Compound  Symmetry  Case  Method  Remark  Result  experimental value
L12-ordered CuAu3  -  same cell size and shape as LiAu3  DFT (LDA)  -  ⟨vF⟩ 8.193 10⁵ m/s; G_VRH 36.87 GPa; Young's modulus E in the Hill approximation 103.6 GPa; C11 213.2 GPa; C12 167.5 GPa; C44 50.81 GPa  -
bcc Ag  -  -  DFT-r2SCAN  -  ⟨vF⟩ 14.44 10⁵ m/s; polarization-averaged intraband plasma energy 9.382 eV; orientation-averaged ρλ product 8.345 10⁻¹⁶ Ω m²; energy relative to the face-centred cubic (fcc) structure 33.73 meV/atom  Ag (Fm-3m): plasma energy 9 eV
LaIn3  Pm-3m  -  DFT-PBEsol  doubtful  ⟨vF⟩ 5.827 10⁵ m/s  -
NiCuAl2  P-6m2  -  DFT-PBEsol  doubtful  ⟨vF⟩ 5.710 10⁵ m/s  -
CsCl-type IrAl  -  at a pressure of 6 GPa  AM05  -  ⟨vF⟩ 4.117 10⁵ m/s; polarization-averaged intraband plasma energy 4.351 eV; orientation-averaged ρλ product 23.59 10⁻¹⁶ Ω m²  -
hcp Y  -  -  DFT-r2SCAN  doubtful  ⟨vF⟩ 2.826 10⁵ m/s  -
alpha-Ca  -  at a pressure of 6 GPa  DFT-PBEsol  -  ⟨vF⟩ 2.676 10⁵ m/s; G_VRH 10.65 GPa; Young's modulus E in the Hill approximation 29.02 GPa; C11 39.64 GPa; C12 33.10 GPa; C44 22.15 GPa  Ca (Fm-3m) at ambient pressure: Young's modulus 20.7 GPa, C11 22.8 GPa (single crystal), C12 18.22 GPa (inelastic neutron scattering); Ca (fcc, Fm-3m) at ambient pressure: C44 16.3 GPa (single crystal, 295 K); Ca (α (A1), Fm-3m) at ambient pressure: shear modulus 7.9 GPa (298 K)
NiTe  P6_3/mmc  same cell size and shape as PdTe  DFT-PBE  -  ⟨vF⟩ 4.000 10⁵ m/s; maximum local spin moment 0.000 μB  -
RhCuAl2  P3m1  on the lattice of AgCuAl2  DFT-PBEsol  -  ⟨vF⟩ 5.362 10⁵ m/s; polarization-averaged intraband plasma energy 6.258 eV; ab-plane unscreened plasma frequency 6.195 eV; intraband plasma frequency ωp (E ∥ c) 6.383 eV; orientation-averaged ρλ product 8.677 10⁻¹⁶ Ω m²; ρλ figure of merit for basal-plane transport 8.408 10⁻¹⁶ Ω m²  -
L1₂-ordered Pt3Ag  -  -  DFT-r2SCAN  -  ⟨vF⟩ 4.386 10⁵ m/s; polarization-averaged intraband plasma energy 6.532 eV; orientation-averaged ρλ product 7.010 10⁻¹⁶ Ω m²  -
WNb  Pm-3m  -  revPBE  doubtful  ⟨vF⟩ 7.474 10⁵ m/s  -
L11 NiCu  R-3m  -  DFT-PBEsol  -  ⟨vF⟩ 3.627 10⁵ m/s  -